How well do first-principles methods describe B2 CsBr?

### Longitudinal speed of sound
| source | value | notes |
|---|---|---|
| LAK | 2.73 km/s | calculated |
| r2SCAN+D4 | 2.57 km/s | calculated |
| RPBE | 1.89 km/s | calculated |
| BLYP | 2.05 km/s | calculated |
| LDA | 2.743 km/s | calculated |
| r²SCAN | 2.537 km/s | calculated |
| vdW-DF2 | 2.55 km/s | calculated |
| r2SCAN+rVV10 | 2.69 km/s | calculated |
| PBE | 2.244 km/s | calculated |
| MS2 | 2.46 km/s | calculated |
| rev-vdW-DF2 | 2.58 km/s | calculated |
| BEEF-vdW | 2.2 km/s | calculated |
| PBEsol | 2.485 km/s | calculated |
| PBE+D3 | 2.44 km/s | calculated |
| experiment | 2.478 km/s | CsCl type, single crystal, 298 K, Hill average of single-crystal constants, ultrasonic pulse |
| experiment | 2.464 km/s | CsCl structure, polycrystal, derived from elastic constants and density, VRH average |

### Heat capacity at 300 K
| source | value | notes |
|---|---|---|
| LDA | 52.8 J/(K mol CsBr) | calculated |
| PET-OMAD-S (machine-learned potential) | 54.7 J/(K mol CsBr) | calculated |
| PBEsol | 54.46 J/(K mol CsBr) | calculated |
| r²SCAN | 53.66 J/(K mol CsBr) | calculated |
| experiment | 52.9 J/(mol K) | heat capacity, 298 K |
| experiment | 52.93 J/(mol K) | heat capacity, 298 K |

### Transverse speed of sound
| source | value | notes |
|---|---|---|
| PBEsol | 1.434 km/s | calculated |
| rev-vdW-DF2 | 1.5 km/s | calculated |
| vdW-DF2 | 1.43 km/s | calculated |
| r2SCAN+rVV10 | 1.56 km/s | calculated |
| revPBE | 1.02 km/s | calculated |
| r2SCAN+D4 | 1.49 km/s | calculated |
| SevenNet-0 (machine-learned potential) | 1.21 km/s | calculated |
| r²SCAN | 1.471 km/s | calculated |
| MS2 | 1.42 km/s | calculated |
| LDA | 1.57 km/s | calculated |
| optB86b-vdW | 1.53 km/s | calculated |
| vdW-DF-cx | 1.52 km/s | calculated |
| PBE | 1.256 km/s | calculated |
| r2SCAN+D3 | 1.51 km/s | calculated |
| experiment | 1.408 km/s | CsCl type, single crystal, 298 K, Hill average of single-crystal constants, ultrasonic pulse |
| experiment | 1.413 km/s | CsCl type, single crystal, 286 K, Hill average of single-crystal constants, ultrasonic pulse |
| experiment | 1.393 km/s | CsCl structure, polycrystal, derived from elastic constants and density, VRH average |

### Grüneisen parameter at 300 K
| source | value | notes |
|---|---|---|
| PET-OMAD-S (machine-learned potential) | 2.231 | calculated |
| r²SCAN | 2.07 | calculated |
| PBEsol | 2.22 | calculated |
| LDA | 2.052 | calculated |
| experiment | 2.05 | CsCl type, 270 K, thermal expansion |
| experiment | 1.956 | CsCl structure, 300 K |
| experiment | 1.93 | CsCl structure, 298 K, thermal expansion data |
| experiment | 1.984 | CsCl type, single crystal, 298 K, ultrasonic pulse |

### Highest zone-center phonon (calculated without LO-TO splitting)
| source | value | notes |
|---|---|---|
| PET-MAD, harmonic, on a structure that the potential relaxed and DFT didn't | 71 cm⁻¹ | calculated |
| r²SCAN | 70.66 cm⁻¹ | calculated |
| PET-OMat, harmonic, on a structure that the potential relaxed and DFT didn't | 54.6 cm⁻¹ | calculated |
| vdW-DF3-opt2 | 76.9 cm⁻¹ | calculated |
| HSE06 | 59.2 cm⁻¹ | calculated |
| LAK | 73.25 cm⁻¹ | calculated |
| LDA | 81.93 cm⁻¹ | calculated |
| revTPSS | 64.3 cm⁻¹ | calculated |
| r2SCAN-L | 70.2 cm⁻¹ | calculated |
| PBEsol | 69.07 cm⁻¹ | calculated |
| r2SCAN+D4 | 71.9 cm⁻¹ | calculated |
| PBE0 | 60 cm⁻¹ | calculated |
| PET-OMAD-S (machine-learned potential) | 67.16 cm⁻¹ | calculated |
| PBE | 55.05 cm⁻¹ | calculated |
| experiment | 76.39 cm⁻¹ | measured phonon dispersion |

### Static dielectric constant
| source | value | notes |
|---|---|---|
| r²SCAN | 7.15 | calculated |
| BLYP | 12.2 | calculated |
| PBE0 | 8.46 | calculated |
| LDA | 7.08 | calculated |
| PBE+D3(BJ) | 7.738 | calculated |
| B3LYP | 9.92 | calculated |
| HSE06 | 8.6 | calculated |
| r2SCAN0 | 6.92 | calculated |
| PBE | 9.48 | calculated |
| PBE+D3 | 7.89 | calculated |
| HSEsol | 7.5 | calculated |
| PBEsol | 7.986 | calculated |
| r2SCAN+D3 | 6.72 | calculated |
| r2SCANh | 7.04 | calculated |
| experiment | 6.38 | CsCl structure, 298 K, at 1.6 kHz |
| experiment | 6.51 | 298 K, at 1 MHz |

### Poisson's ratio
| source | value | notes |
|---|---|---|
| PBE0 | 0.26 | calculated |
| SevenNet-0 (machine-learned potential) | 0.287 | calculated |
| PBE | 0.273 | calculated |
| HSE06 | 0.264 | calculated |
| PBE+D3(BJ) | 0.251 | calculated |
| optB88-vdW | 0.25 | calculated |
| PBEsol | 0.25 | calculated |
| LAK | 0.274 | calculated |
| PBE+D3 | 0.251 | calculated |
| WC | 0.243 | calculated |
| r²SCAN | 0.248 | calculated |
| vdW-DF2 | 0.268 | calculated |
| optB86b-vdW | 0.241 | calculated |
| LDA | 0.258 | calculated |
| experiment | 0.259 | CsCl structure, 300 K, Hill average of single-crystal constants, ultrasonic pulse |

### Band gap
| source | value | notes |
|---|---|---|
| PBE | 4.26 eV | calculated |
| G0W0@r2SCAN, on the r2SCAN+rVV10 structure | 7.39 eV | calculated |
| GW (G0W0@PBE) | 6.59 eV | calculated |
| LDA | 4.52 eV | calculated |
| DD-r2SCANH with spin-orbit coupling | 7.28 eV | calculated |
| HSE06 with spin-orbit coupling, on the r2SCAN+rVV10 structure | 5.58 eV | calculated |
| MS0 | 5.36 eV | calculated |
| GW (G0W0@r2SCAN) | 6.96 eV | calculated |
| TASK, on the r2SCAN+rVV10 structure | 7.04 eV | calculated |
| r2SCAN+D3(BJ) | 5.28 eV | calculated |
| PBEsol | 4.44 eV | calculated |
| PBE+SOC | 4.24 eV | calculated |
| r²SCAN | 5.17 eV | calculated |
| r2SCAN+SOC | 5.02 eV | calculated |
| experiment | 7.3 eV | - |

### TO phonon
| source | value | notes |
|---|---|---|
| PBE | 54.9 cm⁻¹ | calculated |
| r²SCAN | 69 cm⁻¹ | calculated |
| LDA | 81.6 cm⁻¹ | calculated |
| HSE06 | 59.2 cm⁻¹ | calculated |
| RPBE | 36.6 cm⁻¹ | calculated |
| r2SCAN0 | 70.1 cm⁻¹ | calculated |
| r2SCAN+rVV10 | 78.4 cm⁻¹ | calculated |
| PBEsol | 68.7 cm⁻¹ | calculated |
| rVV10 | 77.3 cm⁻¹ | calculated |
| revPBE+D3 | 61.3 cm⁻¹ | calculated |
| revTPSS | 64.3 cm⁻¹ | calculated |
| vdW-DF2 | 68 cm⁻¹ | calculated |
| r2SCANh | 69.4 cm⁻¹ | calculated |
| PBE0 | 60 cm⁻¹ | calculated |
| experiment | 76 cm⁻¹ | CsCl structure, 80 K, inelastic neutron scattering |
| experiment | 9.2 meV, or 74.2 cm⁻¹ | - |

### C44
| source | value | notes |
|---|---|---|
| vdW-DF2 | 7.3 GPa | calculated |
| RPBE | 1.4 GPa | calculated |
| r2SCAN0 | 8.3 GPa | calculated |
| r²SCAN | 8.35 GPa | calculated |
| PBE+D3(BJ) | 7.47 GPa | calculated |
| LDA | 12.59 GPa | calculated |
| revTPSS | 7 GPa | calculated |
| vdW-DF3-opt2 | 10.5 GPa | calculated |
| PBE | 4.67 GPa | calculated |
| AM05 | 4.9 GPa | calculated |
| LAK | 9.5 GPa | calculated |
| PBE0 | 5.7 GPa | calculated |
| revPBE+D3 | 6 GPa | calculated |
| HSE06 | 5.5 GPa | calculated |
| experiment | 7.5 GPa | CsCl type, single crystal, 298 K |
| experiment | 7.49 GPa | - |
| experiment | 7.2 GPa | CsCl type |
| experiment | 7.6 GPa | single crystal, 298 K, adiabatic |